crystal  space group  system  theory  remark  result  experiment
TaN(11-20) [P-6m2] grown on BaCO3(100)  -  -  r²SCAN+rVV10  this method failed a lab check: work of separation  work of separation 1.12 J/m²  -
trigonal Bi2In4Se9  P-3c1  -  Boltzmann equation in r²SCAN  -  share of the lattice thermal conductivity that is tunnelling between modes at 300 K by the Boltzmann equation in r2SCAN 35.09 %; ratio of the best direction's lattice thermal conductivity to the worst's at 300 K by the Boltzmann equation in r2SCAN 1.26; lattice thermal conductivity in its worst direction at 300 K by the Boltzmann equation in r2SCAN 0.87 W/(m K); mean width of the phonons, as a share of their frequency, at 300 K by the Boltzmann equation in r2SCAN 5.09 %; mean lattice thermal conductivity at 300 K by the Boltzmann equation in r2SCAN 0.94 W/(m K)  -
orthorhombic BeHg3SeTe3  Amm2  pressurized to 2 GPa  DFT-HSE06  -  calculated band gap 0.6 eV  -
cubic Cs2PtCl6  Fm-3m  -  DFT-r2SCAN  -  calculated band gap 2.3 eV  optical gap 2.16 eV (powder)
monoclinic Pd3PtZn  C2/c  -  DFT-r2SCAN  -  states at Fermi level with spin-orbit coupling 0.98 per eV per atom  -
monoclinic CeNd2PmN4  P2/m  -  DFT-r2SCAN  -  net moment without the 4f moments of Nd and Pm 0.47 μB per formula unit; magnetisation without the 4f moments of Nd and Pm 0.041 T; spin polarisation at Fermi level percent without the 4f moments of Nd and Pm 72  -
cubic Zn3MnSe4  P-43m  -  DFT-r2SCAN  -  bulk modulus 62 GPa  -
rhombohedral Mo2Mn3Si  R-3m  -  DFT-r2SCAN  -  largest spin moment within a sphere 2.58 μB  -